Simulation summary

- rock-salt BaSe [Fm-3m]: GW (G0W0 from PBE) computed direct band gap 3.265 eV [measured: smallest direct gap = 3.66 eV (NaCl structure, 2 K, at X)]
- MgHgS2 [P-4m2], -2% biaxial strain in the (001) plane: WC computed direct band gap 1.038 eV
- rutile GeO₂ [P4₂/mnm], input structure in space group 58, Pnnm: HSE06 hybrid DFT computed direct band gap 3.559 eV [measured: band gap = 4.68 eV (rutile, 10 K, optical absorption)]
- gamma-Si₃N₄ [Fd-3m], biaxial ε_∥ = -2.4%, (001) plane: HSE06@PBE computed direct band gap 4.629 eV [measured: unstrained Si3N4 (cubic spinel, Fd-3m): band gap = 4.8 eV (powder, soft X-ray absorption and emission spectroscopy)]
- ordered In₀.₅Al₀.₅P [P3m1], biaxial ε_∥ = +0.8%, (0001) plane: DFT (PBE) computed direct band gap 1.603 eV [measured: In0.5Al0.5P (alloy, F-43m): smallest direct gap = 2.61 eV (film, 6e+17 carriers per cm³, p-type cladding layer in laser structure, photoreflectance)]
- InTe, sheet, +1% biaxial strain in its plane: HSE06 hybrid DFT computed direct band gap 1.861 eV
- KYS₂ [R-3m]: GW (G0W0 from PBE) computed direct band gap 4.506 eV
- HfSiO4 [I41/amd], at 12 GPa: WC computed direct band gap 5.877 eV
- KNa₂Sb [Fm-3m], 1.5 GPa: DFT-LDA computed direct band gap 1.175 eV [measured: KNa2Sb (Fm-3m) at ambient pressure: band gap = 1.0 eV]
- wurtzite GaAs [P63mc]: r2SCAN meta-GGA computed direct band gap 0.966 eV [measured: GaAs (sphalerite, F-43m): band gap = 1.43 eV (at Γ)]
- antifluorite Rb₂Se [Fm-3m], biaxial ε_∥ = -0.75%, (001) plane: WC computed direct band gap 2.155 eV
- NaCl-type CaSe: PBE0@PBE computed direct band gap 4.831 eV [measured: smallest direct gap = 4.9 eV]
- LiPbF₃ [Pm-3m]: DFT (PBEsol) computed direct band gap 3.764 eV
- ordered Sc₀.₅Al₀.₅N [P-4m2], at the lattice parameters of GaAlN₂: RPBE computed direct band gap 3.012 eV
- ordered Zr₀.₅Hf₀.₅O₂ [P-4m2], at the lattice parameters of ZrTiO₄: GW (G0W0 from PBE) computed direct band gap 6.119 eV
- SiS₂ [P3₂21]: HSE06@PBE computed direct band gap 3.510 eV
- antifluorite Be₂C: DFT (PBEsol) computed direct band gap 4.102 eV
- Si2GeSn [P-4m2], +1% biaxial strain in the (001) plane: WC (remark: doubtful: the gap is so narrow that the bands may be crossed or inverted) computed direct band gap 0.126 eV
- Cd₂ZnSeTe₂ [Imm2]: HSE06@PBE computed direct band gap 1.292 eV
- ordered Ga₀.₅Al₀.₅N, slab cut parallel to the (100) plane, ~10 Å slab cut parallel to the {11-20} planes of the hexagonal parent structure: HSE06@PBE computed direct band gap 3.592 eV
- zinc-blende InP [F-43m], under uniaxial strain of +1.5% in the [001] direction: HSE06 hybrid DFT computed direct band gap 1.427 eV [measured: unstrained InP (zincblende, F-43m): band gap = 1.34 eV (300 K, direct)]
- wurtzite ZnO: GW (G0W0 from PBE) computed direct band gap 2.041 eV [measured: band gap = 3.4 eV]
- rock-salt CaS [Fm-3m]: DFT (PBE) computed direct band gap 3.170 eV [measured: smallest direct gap = 5.3 eV]
- Cs2GeF6 [Fm-3m]: DFT (PBEsol) computed direct band gap 6.288 eV
- In2AlPAs2 [Cm], (010) surface, 8.2 Å film: DFT-LDA computed direct band gap 1.310 eV
- hexagonal ZnTe [P6₃mc], 6 GPa: DFT (PBEsol) computed direct band gap 1.641 eV [measured: ZnTe (P63mc): band gap = 2.3 eV (nanostructure, micro-photoluminescence of single nanowires at room temperature)]
- NaAs [P212121]: PBE0@PBE (remark: doubtful: the cell may not be fully relaxed) computed direct band gap 1.796 eV
- InGa₃Al₂N₆ [P-4m2], biaxial ε_∥ = +3%, (001) plane: DFT (PBE) computed direct band gap 1.352 eV
- β-MoSi2 [P6222], +3.6% biaxial strain in the (0001) plane, other dimensions held: DFT (PBEsol) (remark: doubtful: the gap is so narrow that the bands may be crossed or inverted) computed direct band gap 0.348 eV
- CaC2 [I4/mmm], at 15 GPa: DFT (PBEsol) computed direct band gap 1.623 eV
- w-AlN, 4 GPa: HSE06 hybrid DFT computed direct band gap 5.739 eV [measured: AlN (2H, P63mc) at ambient pressure: band gap = 6.2 eV (direct)]
- t-ZrO₂(100) surface, 12.7 Å thick: HSE06 hybrid DFT computed direct band gap 4.937 eV [measured: ZrO2 (tetragonal, P42/nmc): smallest direct gap = 5.87 eV (film, nanostructure, 5 nm layers in Al2O3 nanolaminate, Al2O3 absorption subtracted, optical transmission and reflection)]